Task: estimate the r2SCAN+rVV10 with HSE06 band edges result for Te on Hg's site in HgCdTe2 (space group P-4m2) (remark: further charges may be stable).
Answer: unpaired electron number in the q = +2 state 0.00, unpaired electron number in the q = +1 state 1 and unpaired electron number in the q = 0 state 0.00

Task: estimate the DFT (r2SCAN) result for FeCo3 (space group P-1).
Answer: shear modulus 111 GPa, elastic modulus 280 GPa, Poisson's ratio ν 0.27, mass per unit volume 8.64 g cm⁻³, incompressibility K 201 GPa and universal elastic anisotropy index 0.86

Task: estimate the hybrid DFT (HSE06) result for Ba6Gd2W3O18 (space group R-3m, rhombohedral).
Answer: theoretical direct band gap 4.15 eV and theoretical band gap with SOC 4.03 eV

Task: estimate the r2SCAN with HSE06 band edges result for the point defect V_As in LaAs2P3 (space group P2_1/m, monoclinic) (growth conditions most conducive to defect formation).
Answer: defect formation energy E^f for a mid-gap Fermi level 0.96 eV

Q: What does DFT (PBEsol) give for Zn2SnSiO6 (space group R3, rhombohedral)?
A: The average electron effective mass is 0.25 m_e.

Q: What does DFT (r2SCAN) give for Ta4NiIr (space group I422, tetragonal)?
A: The average volume per atom is 16.4 Å³/atom.

Q: What does hybrid DFT (HSE06) give for Sr3UO6 (space group P21/c)?
A: The theoretical bandgap is 4.13 eV.

Q: What does r2SCAN+rVV10 give for cubic Ni3Ge(110)/orthorhombic GeSe(100) (remark: this method failed a lab check: work of separation)?
A: The work of interfacial separation is 2.71 J/m².

Task: estimate the DFT (r2SCAN) result for PaCu4Ag (space group F-43m).
Answer: theoretical minimum vertical band gap in the presence of SOC 0.29 eV

Task: estimate the DFT (r2SCAN) result for Ca4Mg4Fe3H22 (space group P-43m, cubic) (remark: signs depend on the cell's orientation).
Answer: 41 component of the linear electro-optic tensor r 1.97 pm/V

Q: What does RPA@PBEsol give for MnNi2Li (space group Fm-3m, cubic) (remark: doubtful: it includes the strain energy of another functional's geometry)?
A: The enthalpy of formation is -0.03 eV atom⁻¹.

Task: estimate the DFT (r2SCAN) result for V2W5Mo5 (space group C2/m).
Answer: reflectance (λ = 450 nm) 56 %, reflectance (λ = 550 nm) 56 %, reflectance (λ = 633 nm) 59 % and reflectance (λ = 650 nm) 59 %

Task: estimate the r2SCAN+U result for K4HgNp3O12 (space group Im-3m, cubic).
Answer: convex hull distance ΔE_hull 10 meV/atom and mass per unit volume 6.71 g cm⁻³

Task: estimate the r2SCAN+rVV10 result for C29H33BNO2P (space group P1, triclinic).
Answer: enthalpy of formation -0.08 eV atom⁻¹

Task: estimate the r2SCAN+U result for Cu3ZnV4O14 (space group P1, triclinic).
Answer: Λ50 (r2SCAN+U phonon BTE, 300 K) 6.1 nm and four-phonon contribution to the total scattering rate of heat-carrying phonons at 300 K (BTE, r2SCAN+U) 31.0 %

Q: What does r2SCAN with HSE06 band edges give for the point defect Mn_Mo in orthorhombic aluminium molybdate (8d site (0.15, 0.1, 0.38))?
A: The unpaired electron number in the q = +1 state is 0.00, the unpaired electron number in the q = 0 state is 1 and the unpaired electron number in the q = -1 state is 2.

Q: What does r2SCAN with spin–orbit coupling give for MoNF3 (space group P-1, triclinic)?
A: The r²SCAN bandgap including SOC is 2.72 eV.

Task: estimate the SevenNet-l3i5 (machine-learned potential) result for K2ZnPbO4 (space group P2/m, monoclinic) (remark: without LO-TO splitting).
Answer: highest Γ-point phonon frequency 468 cm⁻¹

Q: What does optB86b-vdW give for a two-dimensional (2D) nanosheet of AsP (space group P2_1/m, monoclinic) (4 ML)?
A: The theoretical direct gap Eg,dir is 0.356 eV.
In the lab, bulk P0.5As0.5 (alloy, Cmce) shows a band gap of 0.26 eV (absorption edge from polarised infrared reflection).

Task: estimate the DFT (r2SCAN) result for Pt7Ga (space group Fm-3m, cubic) (same cell size and shape as Rh7Ga) (remark: doubtful).
Answer: electronic DOS in a window of about ±0.2 eV centered on the Fermi energy 0.935 states/eV per atom

Task: estimate the MACE-MPA-0 (machine-learned potential) result for Ba2Bi3 (space group Immm, orthorhombic) ((001) plane strained biaxially by +1%).
Answer: min. optical phonon freq. at Γ (imag. as negative) 41.98 cm⁻¹

Q: What does MACE-MPA-0 (machine-learned potential) give for ordered Ga0.2Al0.8Sb (space group I-4m2, tetragonal) (remark: without LO-TO splitting)?
A: The highest Γ-point phonon frequency is 290 cm⁻¹.

Q: What does DFT (r2SCAN) give for ordered Mg0.75Hg0.25Te (space group P-43m, cubic) (+3% [001] uniaxial strain, lateral dimensions fixed)?
A: The min. optical phonon freq. at Γ (imag. as negative) is 35.47 cm⁻¹.

Q: What does DFT (r2SCAN) give for Rb2WO2F4 (space group Cm, monoclinic)?
A: The mass per unit volume is 5.11 g cm⁻³, the E_hull (compound itself excluded from the hull) is -69 meV/atom and the energy of cohesion is 4.97 eV atom⁻¹.

Task: estimate the DFT (r2SCAN) result for YZrZn2 (space group P4/mmm, tetragonal).
Answer: mass per unit volume 6.35 g cm⁻³

Q: What does DFT (r2SCAN) give for CoRh2InB (space group P4/mmm, tetragonal)?
A: The L* is 80, the a* value is 1, the CIELAB b* is 9 and the C* is 9.

Task: estimate the r2SCAN+rVV10 result for Al2PuCl8 (space group C2/c, monoclinic).
Answer: avg. Bader vol. (Al) 4.5 Å³, avg. Bader vol. (Pu) 23.9 Å³ and avg. Bader vol. (Cl) 33.2 Å³

Q: What does r2SCAN+rVV10 give for tetragonal Bi2OS2(001)/tetragonal LaCuOSe(102)?
A: The work of interfacial separation is 0.752 J/m², the d_min (film–substrate) is 2.65 angstrom and the interfacial dipole energy is 0.357 eV.

Q: What does DFT (r2SCAN) give for Ta3Nb4Mo (space group P4/mmm, tetragonal)?
A: The Re(ε) at 633 nm is -1.0 and the imaginary relative permittivity (2nk) at 633 nm is 19.

Q: What does r2SCAN+rVV10 give for P-3m1 Ti2O(0001) on F-43m CdSe(111)A (remark: this method failed a lab check: work of separation)?
A: The work of interfacial separation is 2.44 J/m².

Task: estimate the r2SCAN+rVV10 result for Zn2PAt (space group I-42d, tetragonal).
Answer: average net Bader charge per Zn atom 0.64 e, average net Bader charge per P atom -0.86 e and average net Bader charge per At atom -0.41 e

Q: What does DFT (r2SCAN) give for IrWO4 (space group I4_1md, tetragonal) (-0.8% uniaxial deformation along [100])?
A: The electronic DOS in a window of about ±0.4 eV centered on the Fermi energy is 0.438 states/eV per atom, the energy relative to the unstrained structure is 0.844 meV/atom and the applied uniaxial stress (σ > 0 for tension) is -2.763 GPa.